Simulation summary

Task: estimate the r2SCANh result for monoclinic scandium tungsten oxide (Sc₂WO₆) (space group P2₁/c).
Answer: net magnetic moment μ 0.00 Bohr magnetons per atom

Task: estimate the HSE06 hybrid DFT result for monoclinic ZnNi₂O₃(O₂) (space group C2/m).
Answer: maximum magnitude of the atomic-sphere moment μ(Ni) 1.42 μB and maximum magnitude of the atomic-sphere moment μ(O) 0.42 μB

Task: estimate the r2SCAN meta-GGA result for antifluorite sodium monoxide.
Answer: volume 13.8 Å3/atom
When it is measured, the volume is 14.25 Å³/atom (diffraction).

Q: What does r2SCAN meta-GGA give for orthorhombic BaCuO₂Br (space group Cmcm)?
A: The stiffness matrix element C11 is 96.4 GPa, the stiffness matrix element C12 is 29.7 GPa, the stiffness matrix element C13 is 38.3 GPa, the stiffness matrix element C22 is 40.6 GPa, the stiffness matrix element C23 is 28.3 GPa and the stiffness matrix element C33 is 150 GPa.

Q: What does r2SCAN meta-GGA give for rhombohedral CaAg₃ intermetallic (space group R3̄m)?
A: The DOS at EF is 0.33 per eV per atom.

Q: What does r2SCAN meta-GGA give for tetragonal molybdenum iron aluminum silicide (MoFe₃Al₆Si₂) (space group P4/mmm)?
A: The crystal density is 5.12 g cm⁻³, the energy above the convex hull of competing phases is 40 meV atom⁻¹, the E_coh is 4.48 eV per atom and the total density of states (TDOS) at EF is 0.17 per eV per atom.

Task: estimate the r2SCAN meta-GGA result for the neutral Zr vacancy in half-Heusler zirconium nickel stannide (space group F4̄3m) (Zr-rich conditions).
Answer: defect formation enthalpy ΔHf 5.21 eV

Q: What does r2SCAN shifted to the HSE06 gap give for trigonal Ho₂O₂(CN₂) (space group P3̄m1) (remark: 4f levels left out)?
A: The E_onset (direct absorption, α = 1/μm) is 6.05 eV, the theoretical blueshift of the absorption onset from the bandgap is 0.84 eV, the E_onset (direct absorption, α = 10/μm) is 6.39 eV, the direct contribution to the absorption coefficient at 589 nm is 0.00 per μm and the ideal PCE at 0.5 μm absorber thickness (direct transitions only) is 0.0 %.

Q: What does r2SCAN+rVV10 give for glassy Ta₀.₆₇La₀.₃₃O₂.₁₇ (remark: a learned potential made the glass)?
A: The volumetric mass density is 7.24 g cm⁻³.

Q: What does r2SCAN+rVV10 give for the (010) surface of Y5GaS9 (space group P-1) (ending in Y over Ga)?
A: The perpendicular relaxation of the outermost yttrium atoms away from the slab's central plane is -0.41 angstrom.

Q: What does r2SCAN meta-GGA give for rhombohedral lanthanum scandium sulfide (LaScS₂) (space group R3̄m)?
A: The band center ε_3p − EF of occupied S states is -5.02 eV.

Task: estimate the HSE06 hybrid DFT result for In2GaBP3Sb (space group Amm2).
Answer: volume 22.2 Å3/atom

Q: What does r2SCAN+U give for trigonal CoSbAsO₆ (space group P3̄1c) (for T = 300 K)?
A: The κL along a in a single 100 nm grain is 8.4 W m-1 K-1, the κL along b in a single 100 nm grain is 8.4 W m-1 K-1 and the lattice thermal conductivity along the c axis within a single 100 nm grain is 4.9 W m-1 K-1.

Task: estimate the r2SCAN meta-GGA result for trigonal Y₂RhPt₃In₂ intermetallic (space group P3m1).
Answer: Y-4d N(EF) per eV per Y atom 0.50, Rh-4d N(EF) per eV per Rh atom 0.39, Pt-5d N(EF) per eV per Pt atom 0.16, In-5s N(EF) per eV per In atom 0.052 and In-5p N(EF) per eV per In atom 0.42

Task: estimate the r2SCAN meta-GGA result for tetragonal ordered BeTe₀.₅S₀.₅ (space group I4̄2d) (for T = 300 K).
Answer: κL,a 31 W m-1 K-1, lattice thermal conductivity along [010] 31 W m-1 K-1 and κph ∥ c 35 W m-1 K-1

Task: estimate the HSE06 hybrid DFT result for IrPt4 (space group I4/m) (+1% uniaxial strain along [110]).
Answer: lowest zone-centre optic mode frequency (negative when imaginary) 81.00 cm-1

Task: estimate the r2SCAN meta-GGA result for UFeB4 (space group Pbam).
Answer: enthalpy of formation -0.50 eV per atom

Task: estimate the r2SCAN and r2SCAN+rVV10 result for rhombohedral sodium holmium selenide (NaHoSe₂) (space group R3̄m).
Answer: ε(0) 12.8

Q: What does r2SCAN meta-GGA give for tetragonal magnesium gallium germanide (MgGa₂Ge) (space group P4/mmm) (remark: doubtful: it relaxed to a cell whose proportions differ from the given one's by over 8%)?
A: The lowest zone-centre optic mode frequency (negative when imaginary) is -82.55 cm-1.

Q: What does r2SCAN meta-GGA give for tetragonal CoAuSn₄ intermetallic (space group P4/mmm)?
A: The imaginary part of the dielectric constant due to interband transitions at 0.5 eV is 48, the imaginary part of the dielectric constant due to interband transitions at 0.75 eV is 41, the imaginary part of the dielectric constant due to interband transitions at 1 eV is 37, the imaginary part of the dielectric constant due to interband transitions at 1.25 eV is 31, the imaginary part of the dielectric constant due to interband transitions at 1.5 eV is 34 and the imaginary part of the dielectric constant due to interband transitions at 2 eV is 27.

Task: estimate the HSE06 + spin-orbit coupling result for hole-type charge carriers in orthorhombic MgTe₂O₅ (space group Pbcn).
Answer: 300 K Seebeck coefficient when doped to 1e+18 carriers per cubic centimeter 457 μV/K, 300 K Seebeck coefficient when doped to 1e+19 carriers per cubic centimeter 262 μV/K, 300 K Seebeck coefficient when doped to 1e+20 carriers per cubic centimeter 98 μV/K and 300 K Seebeck coefficient when doped to 1e+21 carriers per cubic centimeter 23 μV/K

Task: estimate the DFT (PBEsol) result for hexagonal dipotassium diselenide (KSe) (space group P6₃/mmc).
Answer: enthalpy of formation -0.92 eV per atom

Q: What does AM05 give for A15 vanadium-gallium?
A: The enthalpy of formation is -0.22 eV per atom.

Task: estimate the HSE06+D3 result for rhombohedral SnSiO₃ (space group R3̄).
Answer: theoretical minimum vertical gap between the valence and conduction bands 3.78 eV, crystal density 5.04 g cm⁻³ and energy above the convex hull of competing phases 46 meV atom⁻¹

Task: estimate the r2SCAN+rVV10 result for P-4m2 Ga2AsP(112) [zincblende (110)] on I-42d CuInSe2(110), fit 2.
Answer: ideal work of adhesion 1.38 J/m2, shortest interatomic distance across the interface 2.23 angstrom and dipole-induced energy shift at the interface 0.00 eV

Q: What does r2SCAN+rVV10 with HSE06 band edges give for a film of ZnO(101̄0) on AlNbO₄(001)?
A: The Ev(film) - Ev(substrate) is 1.19 eV and the Ec(film) - Ec(substrate) is -1.40 eV.

Q: What does DFT-LDA give for the (100) surface of Li2O (space group P42/mnm) (10.7 Å film)?
A: The theoretical minimum direct band gap is 2.228 eV.

Q: What does r2SCAN meta-GGA give for K2Cu2GeS4 (space group P2/c)?
A: The electron polaron coupling constant α is 1.65, the polaron binding energy E_pol (electron) is 39 meV, the effective mass of the electron polaron is 0.58 m₀, the hole Fröhlich parameter αh is 4.12, the hole-polaron binding energy Eb is 100 meV and the average LO phonon energy is 23 meV.

Q: What does r2SCAN meta-GGA give for hexagonal magnesium gold aluminum germanide (Mg₃AuAl₃Ge₂) (space group P6̄2m)?
A: The ε1 at 633 nm is 19 and the imaginary dielectric function ε2(633 nm) is 37.

Q: What does r2SCAN+rVV10 give for monoclinic C₂H₁₃B₁₁KNO (space group C2/m)?
A: The conduction-band effective mass is 5.40 m₀.

Q: What does r2SCAN meta-GGA give for orthorhombic MgPdZn intermetallic (space group Imma)?
A: The ħω_p (intraband, unscreened) is 6.06 eV, the minimum principal-axis bare plasma energy ħω_p,min is 4.15 eV, the lowest bulk plasmon energy is 11.65 eV, the LSPR quality factor −ε′/ε″ (λ = 633 nm) is 0.71, the solar energy absorption of an opaque layer is 30 % and the T_lum (film thickness 10 nm) is 33 %.

Q: What does r2SCAN meta-GGA give for tetragonal MoPt₉Zn₂ intermetallic (space group P4/mmm)?
A: The ħω_p is 3.82 eV, the root-mean-square Fermi velocity is 3.40 ×10⁵ m/s, the ρλ is 12.7 ×10⁻¹⁶ Ω m², the min. plasma freq. is 2.62 eV, the highest plasma frequency ωp in any direction is 4.30 eV and the resistivity–mean free path product along the best axis is 10.2 ×10⁻¹⁶ Ω m².